First-principles data

Task: estimate the DFT-HSE06 result for FeSnPb in Ima2 (antiferromagnetic order between adjacent (110) planes) (remark: doubtful: the cell isn't fully relaxed).
Answer: volume 22.7 Å^3/atom

Task: estimate the vdW-DF-C09 result for Cs2PbF6 in P-3m1.
Answer: volume 18.3 Å^3/atom

Q: What does optPBE-vdW give for Ta2SiGe3 in P3m1?
A: The volume is 23.8 Å^3/atom.

Q: What does r²SCAN+D4 give for RhGeTe4 in C2/m?
A: The volume is 25.6 Å^3/atom.

Q: What does DFT-PBEsol give for YBiO4 in C2/c?
A: The volume is 13.1 Å^3/atom.

Task: estimate the DFT-PBEsol result for CuAsP in P21/c.
Answer: volume 17.4 Å^3/atom

Task: estimate the MACE-MPA-0 (machine-learned potential) result for FePd8Cu2 in C2/m (-1% biaxial strain in the (001) plane).
Answer: volume 14.5 Å^3/atom

Q: What does DFT-PBEsol give for MgZnTe2 in R3m (ε_biax = +1.5% in the (0001) plane)?
A: The volume is 31.1 Å^3/atom.

Task: estimate the DFT-r2SCAN result for ThFe2Si2 in I4/mmm.
Answer: volume 16.4 Å^3/atom

Task: estimate the DFT (LDA) result for AgGaGeS4 in I-4.
Answer: volume 21.0 Å^3/atom

Task: estimate the r²SCAN+D3(BJ) result for Kr in P63/mmc.
Answer: volume 46.3 Å^3/atom

Task: estimate the DFT-r2SCAN result for KBaOF in R3m.
Answer: volume 20.9 Å^3/atom

Task: estimate the DFT-r2SCAN result for Hf4AuC3 in P63/mmc.
Answer: volume 14.4 Å^3/atom

Experimentally, In2Si2O7 (C2/m) has a volume of 11.89 Å³/atom (300 K, diffraction).
Q: What does DFT-HSE06 give for In2Si2O7 in Fd-3m?
A: The volume is 9.5 Å^3/atom.

Q: What does r²SCAN+U give for CrNbWO6 in P42nm?
A: The volume is 10.9 Å^3/atom.

Task: estimate the HSE06+D3 result for Sr2SI2 in R-3m.
Answer: volume 37.6 Å^3/atom

Q: What does DFT-r2SCAN give for Y2PtGa10 in I4/mmm?
A: The volume is 18.8 Å^3/atom.

Task: estimate the HISS result for Ni4Au3In3 in P2/m.
Answer: volume 16.5 Å^3/atom

In experiments on W2B (I4/mcm), the volume is 12.26 Å³/atom (diffraction).
Q: What does DFT-PBEsol give for W2B in I4/mcm?
A: The volume is 12.1 Å^3/atom.

Q: What does DFT-r2SCAN give for LiRaCuF6 in P312?
A: The volume is 15.0 Å^3/atom.

Task: estimate the DFT-HSE06 result for LaYGa2 in P4/mmm.
Answer: volume 24.7 Å^3/atom

Q: What does SG4 give for Ag2HgGeTe4 in I-4 (ε_biax = +1.5% in the (001) plane)?
A: The volume is 31.4 Å^3/atom.

Q: What does r²SCAN+U give for MgV8(PO4)12 in P1?
A: The volume is 12.0 Å^3/atom.

Q: What does DFT-PBEsol give for Rb2PtF6 in Fm-3m?
A: The volume is 17.5 Å^3/atom.

Q: What does DFT-r2SCAN give for TiNiAu2 in Pmmn?
A: The volume is 15.1 Å^3/atom.

Task: estimate the SOGGA result for Ba5Hg in C2/m.
Answer: volume 49.1 Å^3/atom

Q: What does DFT-r2SCAN give for VRu3Ir in P21/m?
A: The volume is 13.6 Å^3/atom.

Task: estimate the OFR2 result for LiAg3 in Pm-3m.
Answer: volume 16.0 Å^3/atom

Q: What does PET-MAD-S 1.6 (machine-learned potential) give for SrYPt2Zn in F222?
A: The volume is 22.9 Å^3/atom.

Q: What does DFT-r2SCAN give for Sr2AuGa in P21/m?
A: The volume is 30.4 Å^3/atom.

Task: estimate the DFT-r2SCAN result for PbCu2O4 in P42/mmc.
Answer: volume 15.2 Å^3/atom

Task: estimate the DFT-HSE06 result for Ti3Pt4 in I4/mmm.
Answer: volume 15.8 Å^3/atom